Calculations on CuTaO3F in P-1 with r2SCAN yield a mass-specific isochoric heat capacity at 298 K of 0.371 kJ/(kg K). Calculations on electrons in the conduction band of BaCa2P2 in P-3m1 with HSE06 with spin–orbit coupling yield a maximum S²σ/τ at 300 K of 11 ×10¹⁰ W/(m K² s), a maximum S²σ/τ at 600 K of 28 ×10¹⁰ W/(m K² s) and a maximum S²σ/τ at 900 K of 48 ×10¹⁰ W/(m K² s). With r2SCAN with HSE06 band edges, we obtain for a PdGa5/AlN(10-10) Schottky junction (remark: this method failed its lab check) a Schottky barrier to the conduction band of 2.81 eV and a Schottky barrier to the valence band of 2.80 eV. With r2SCAN, we obtain for ZrNb2Ga in Cmcm a Zr-site V_zz of 5.73 ×10²¹ V/m², a Zr-site field-gradient asymmetry parameter of 0.19, a magnitude of e²qQ/h at the Zr site of 24.4 MHz, a highest pure quadrupole resonance frequency of zirconium of 7.26 MHz, a Ga-site V_zz of 5.10 ×10²¹ V/m² and a Ga-site field-gradient asymmetry parameter of 0.31. With dielectric-dependent PBE0, we obtain for AlLaO3 deposited on Ge (remark: a learned potential made the glass; this method failed its lab check) a calculated electronic band gap of the insulating layer of 6.142 eV. Calculations on NaBrF2 in P63/mmc with LDA yield a formation enthalpy of -2.06 eV atom⁻¹. Calculations on the (110) surface of zinc-blende GaAs in F-43m with r2SCAN+rVV10 yield an E_vac − E_VBM of 5.16 eV. In experiments on it, the surface ionisation energy is 5.5 eV (zinc blende, single crystal, (110) face, cleaved in UHV). With HSE06, we obtain for post-perovskite MgGeO3 (+1% equibiaxial strain in (001)) a calculated E_g^dir of 4.540 eV. In experiments on unstrained MgGeO3 (Pbca), the optical gap is 5.68 eV (polycrystal, 295 K, diffuse reflectance).